formula	symmetry	case	method	result	measured
rock-salt cadmium monoxide	-	+2.4% biaxial strain in the (001) plane	HISS	wavenumber of the lowest-lying optical phonon at the Brillouin zone centre (negative if imaginary) 187.9 cm-1	-
gamma-tellurium(IV) oxide	P212121	-	DFT (r2SCAN)	wavenumber of the lowest-lying optical phonon at the Brillouin zone centre (negative if imaginary) 53.75 cm-1; ε∞ (isotropic average) 4.565; long-wavelength index of refraction (isotropic average) 2.137	TeO2 (P41212): refractive index = 2.27 (at 633 nm); TeO2 (alpha, tetragonal paratellurite, P41212): electronic permittivity = 5.38 (single crystal, along c, 300 K, FT-IR reflectance)
ordered Al0.6Ga0.4P0.2As0.8	Imm2	at 2 GPa	hybrid DFT (HSE06)	wavenumber of the lowest-lying optical phonon at the Brillouin zone centre (negative if imaginary) 70.33 cm-1	-
CsSnO6I	P312	-	SevenNet-0 (machine-learned potential)	wavenumber of the lowest-lying optical phonon at the Brillouin zone centre (negative if imaginary) 45.63 cm-1	-
LiZnSeCl	R3m	-	DFT-PBEsol	wavenumber of the lowest-lying optical phonon at the Brillouin zone centre (negative if imaginary) 64.20 cm-1; Tr(κL)/3 at 300 K 8.272 W/m-K; basal-plane (⊥ c) lattice thermal conductivity at T = 300 K 10.33 W/m-K; c-axis κ_lat at 300 K 4.154 W/m-K; mean κ_lat of the monoisotopic crystal at T = 300 K 8.575 W/m-K; ε∞ (isotropic average) 4.587	-
Nb-Mo compound Nb5Mo3	P4/mmm	-2% biaxial strain in the (100) plane	DFT (r2SCAN)	wavenumber of the lowest-lying optical phonon at the Brillouin zone centre (negative if imaginary) 50.76 cm-1	-
Ti-Ta-Mo compound TiTa4Mo	C2/m	-	DFT (r2SCAN)	wavenumber of the lowest-lying optical phonon at the Brillouin zone centre (negative if imaginary) 103.1 cm-1	-
ZnGeTeO6	P312	-	DFT (r2SCAN)	wavenumber of the lowest-lying optical phonon at the Brillouin zone centre (negative if imaginary) 137.8 cm-1; ε∞ (isotropic average) 3.900; long-wavelength index of refraction (isotropic average) 1.975; Δn (ne − no) -0.155	-
Cd3Sn3Se5Te	C2/m	-	PET-OMAD-S (machine-learned potential)	wavenumber of the lowest-lying optical phonon at the Brillouin zone centre (negative if imaginary) 30.79 cm-1	-
Cu-Zn-Al compound Cu4ZnAl	C2/m	-	PET-OMAD-S (machine-learned potential)	wavenumber of the lowest-lying optical phonon at the Brillouin zone centre (negative if imaginary) 127.0 cm-1	-
Ag2CdGeSeTe3	Cm	-1% uniaxial strain along [100]	DFT-PBEsol	wavenumber of the lowest-lying optical phonon at the Brillouin zone centre (negative if imaginary) 26.82 cm-1	-
L10 NiFe	P4/mmm	-	MACE-MPA-0 (machine-learned potential)	wavenumber of the lowest-lying optical phonon at the Brillouin zone centre (negative if imaginary) 167.7 cm-1	-
ordered Ca5Mg0.5Cd0.5	I4/mmm	-	MACE-MPA-0 (machine-learned potential)	wavenumber of the lowest-lying optical phonon at the Brillouin zone centre (negative if imaginary) 49.14 cm-1	-
Hf-Fe-Pd compound HfFe2Pd9	P4/mmm	-	DFT-PBEsol	wavenumber of the lowest-lying optical phonon at the Brillouin zone centre (negative if imaginary) 77.21 cm-1	-
NbIr	P4/mmm	-1% uniaxial strain along [100]	hybrid DFT (HSE06)	wavenumber of the lowest-lying optical phonon at the Brillouin zone centre (negative if imaginary) 151.2 cm-1	-
Mg2PN3	Cmc21	-1% uniaxial strain along [001]	DFT (r2SCAN)	wavenumber of the lowest-lying optical phonon at the Brillouin zone centre (negative if imaginary) 245.1 cm-1; ε∞ (isotropic average) 3.967; long-wavelength index of refraction (isotropic average) 1.992	-
ScTiP2	R-3m	at 5 GPa	DFT (r2SCAN)	wavenumber of the lowest-lying optical phonon at the Brillouin zone centre (negative if imaginary) 213.1 cm-1	-
YCu2Si	P63/mmc	-	DFT-PBEsol	wavenumber of the lowest-lying optical phonon at the Brillouin zone centre (negative if imaginary) 104.2 cm-1; phonon-induced electrical resistivity parallel to the basal plane at 300 K 21.70 μΩ·cm; phonon-limited resistivity along the c axis at 300 K 66.23 μΩ·cm; total EPC strength λ 0.591; electronic mean free path ℓ at 300 K 6.053 nm	-
CuPt-ordered Ga0.5Al0.5As	R3m	at 1.5 GPa	DFT (r2SCAN)	wavenumber of the lowest-lying optical phonon at the Brillouin zone centre (negative if imaginary) 66.21 cm-1; Tr(κL)/3 at 300 K 45.32 W/m-K; basal-plane (⊥ c) lattice thermal conductivity at T = 300 K 47.46 W/m-K; c-axis κ_lat at 300 K 41.05 W/m-K; mean κ_lat of the monoisotopic crystal at T = 300 K 46.11 W/m-K	Ga0.5Al0.5As (alloy, F-43m) at ambient pressure: thermal conductivity = 11 W/(m K) (alloy)
Nb6CN2	P312	-	PET-OMAD-S (machine-learned potential)	wavenumber of the lowest-lying optical phonon at the Brillouin zone centre (negative if imaginary) 114.8 cm-1	-
Ca2BiSbO6	C2/m	on the lattice of Ca2InSbO6	hybrid DFT (HSE06)	wavenumber of the lowest-lying optical phonon at the Brillouin zone centre (negative if imaginary) -62.54 cm-1	-
SrPbCdO2Cl2	Cm	-	DFT (r2SCAN)	wavenumber of the lowest-lying optical phonon at the Brillouin zone centre (negative if imaginary) 60.95 cm-1; ε∞ (isotropic average) 3.875; long-wavelength index of refraction (isotropic average) 1.968	-
Ti-Nb-Ni compound TiNbNi	Fmmm	-	SevenNet-l3i5 (machine-learned potential)	wavenumber of the lowest-lying optical phonon at the Brillouin zone centre (negative if imaginary) 94.79 cm-1	-
KGeP	P3m1	-	PET-OMat-S+D3(BJ) (machine-learned potential)	wavenumber of the lowest-lying optical phonon at the Brillouin zone centre (negative if imaginary) 96.84 cm-1	-
Fr6H2BrCl3	Cm	+1.5% biaxial strain in the (100) plane	DFT (r2SCAN)	wavenumber of the lowest-lying optical phonon at the Brillouin zone centre (negative if imaginary) 20.69 cm-1; ε∞ (isotropic average) 2.604; long-wavelength index of refraction (isotropic average) 1.614	-
Ir4In4AlB	C2/m	-	DFT-PBEsol	wavenumber of the lowest-lying optical phonon at the Brillouin zone centre (negative if imaginary) 76.81 cm-1	-
InGeP	R3m	-	DFT-PBEsol	wavenumber of the lowest-lying optical phonon at the Brillouin zone centre (negative if imaginary) 32.26 cm-1	-
Fe-Ni-Al compound FeNiAl2	P4/mmm	-	DFT (r2SCAN)	wavenumber of the lowest-lying optical phonon at the Brillouin zone centre (negative if imaginary) 203.4 cm-1	-
indium sesquitelluride	P21/m	-	DFT-PBEsol	wavenumber of the lowest-lying optical phonon at the Brillouin zone centre (negative if imaginary) 17.22 cm-1	-
C20H8S2	P21/c	-	r²SCAN+D3(BJ)	wavenumber of the lowest-lying optical phonon at the Brillouin zone centre (negative if imaginary) 32.30 cm-1	-
Ir2PdGa3	P4/mmm	+4.5% shear strain between [100] and [001]	MACE-MPA-0 (machine-learned potential)	wavenumber of the lowest-lying optical phonon at the Brillouin zone centre (negative if imaginary) 24.02 cm-1	-
ordered Cs0.5Rb1.5Se	P-4m2	-	hybrid DFT (HSE06)	wavenumber of the lowest-lying optical phonon at the Brillouin zone centre (negative if imaginary) 41.17 cm-1	-